{"formula": "HfO2", "sg": "Pa-3", "xc": "r²SCAN, harmonic", "r2SCAN-calculated lowest optical vibrational frequency at Γ (minus sign for imaginary modes) [cm^-1]": -138, "highest Γ-point phonon frequency without LO-TO splitting (r2SCAN) [cm^-1]": 698, "lowest cell-doubling phonon frequency (r2SCAN, negative if imaginary) [cm^-1]": -37, "softest unstable phonon frequency calculated with the r2SCAN functional (negative, or 0 if there is none) [cm^-1]": -138, "ω_max (r2SCAN) [cm^-1]": 699, "observed": "HfO2 (P21/c): highest zone-centre phonon 773 cm⁻¹ (Raman scattering)"}
{"formula": "Nb4SnC2", "sg": "#63", "case": "element: Nb", "xc": "r²SCAN, harmonic", "r2SCAN-calculated lowest optical vibrational frequency at Γ (minus sign for imaginary modes) [cm^-1]": 43, "highest Γ-point phonon frequency without LO-TO splitting (r2SCAN) [cm^-1]": 594, "lowest cell-doubling phonon frequency (r2SCAN, negative if imaginary) [cm^-1]": 34, "softest unstable phonon frequency calculated with the r2SCAN functional (negative, or 0 if there is none) [cm^-1]": 0, "ω_max (r2SCAN) [cm^-1]": 597, "mean vibrational frequency from the r²SCAN functional [cm^-1]": 281}
{"formula": "K3BaMg8Ga3F24", "sg": "#221", "case": "element: Ga", "xc": "r²SCAN, harmonic", "r2SCAN-calculated lowest optical vibrational frequency at Γ (minus sign for imaginary modes) [cm^-1]": 11, "highest Γ-point phonon frequency without LO-TO splitting (r2SCAN) [cm^-1]": 514, "lowest cell-doubling phonon frequency (r2SCAN, negative if imaginary) [cm^-1]": -9, "ω_max (r2SCAN) [cm^-1]": 562}
{"formula": "Zn16Zr15TiN32", "sg": "#6", "xc": "r²SCAN, harmonic", "r2SCAN-calculated lowest optical vibrational frequency at Γ (minus sign for imaginary modes) [cm^-1]": 67, "highest Γ-point phonon frequency without LO-TO splitting (r2SCAN) [cm^-1]": 750, "lowest cell-doubling phonon frequency (r2SCAN, negative if imaginary) [cm^-1]": 34, "softest unstable phonon frequency calculated with the r2SCAN functional (negative, or 0 if there is none) [cm^-1]": 0, "ω_max (r2SCAN) [cm^-1]": 759, "mean vibrational frequency from the r²SCAN functional [cm^-1]": 353}